First-principles data

LDA (VWN) gives tetragonal Nb₃Te₂ (I4/mmm) (+2% (001) biaxial strain, out-of-plane dimension fixed) a density of states within about 0.2 eV of the Fermi level of 0.555 states/eV per atom.
LDA (VWN) predicts that L12 MnPt₃ (Pm3̄m) has a density of states within about 0.2 eV of the Fermi level of 0.876 states/eV per atom, a mean Fermi velocity of 3.833 10⁵ m/s, a spin polarisation near the Fermi level of 30.38 % and a largest spin moment on one atom of 3.699 μB. When it is measured, the ordered moment is 3.6 μB (for Mn).
GGA-PBEsol gives the (100) triclinic Mo₁₃W₂ surface (P1̄) (10.2 Å slab) a density of states within about 0.2 eV of the Fermi level of 0.783 states/eV per atom.
r²SCAN predicts that Mn2AlB2 MAB phase (Cmmm) (+1% biaxial strain in the (001) plane) has a density of states within about 0.2 eV of the Fermi level of 0.318 states/eV per atom, a spin polarisation near the Fermi level of 57.51 %, a largest spin moment on one atom of 0.550 μB, an energy relative to the unstrained cell of 3.123 meV/atom and a mean in-plane stress, positive in tension of 5.530 GPa. As measured, unstrained Mn2AlB2 (Cmmm) has an ordered moment of 0.71 μB (for Mn, at 1.6 K, by neutron diffraction).
BLYP gives tetragonal AlNi₇ (I4/mmm) a density of states within about 0.2 eV of the Fermi level of 1.250 states/eV per atom, a spin polarisation near the Fermi level of -67.29 % and a largest spin moment on one atom of 0.447 μB.
SG4 predicts that Cu2Zn3Ga3 (R32) has a density of states within about 0.2 eV of the Fermi level of 0.183 states/eV per atom.
LDA gives a film, in (110) orientation, of Ag₇Pt₃ (film thickness ~9 Å, {111}-oriented with respect to the parent cubic axes, Cu in place of the outermost Ag) (remark: doubtful) a density of states within about 0.2 eV of the Fermi level of 0.526 states/eV per atom.
optB88-vdW gives YAg (Cmcm) a density of states within about 0.2 eV of the Fermi level of 0.922 states/eV per atom and a mean Fermi velocity of 2.910 10⁵ m/s.
GGA-PBEsol gives tetragonal La₂NiO₆Sn (P4/mmm) (under 3 GPa) a density of states within about 0.2 eV of the Fermi level of 0.157 states/eV per atom, a spin polarisation near the Fermi level of 10.33 % and a largest spin moment on one atom of 0.425 μB.
GGA-PBEsol predicts that CuCdGe2As4 (I-4) (+2.4% biaxial strain in the (001) plane) (remark: doubtful: the average over energy may be far from the value at the Fermi level itself, and can even change the other way) has a density of states within about 0.2 eV of the Fermi level of 0.464 states/eV per atom.
LDA predicts that tetragonal CaGaSiZn₂ (I4̄m2) has a density of states within about 0.2 eV of the Fermi level of 0.215 states/eV per atom.
HSE06 predicts that NbNiCuAl (P63mc) (on the lattice of ZrNiCuAl) has a density of states within about 0.2 eV of the Fermi level of 0.382 states/eV per atom.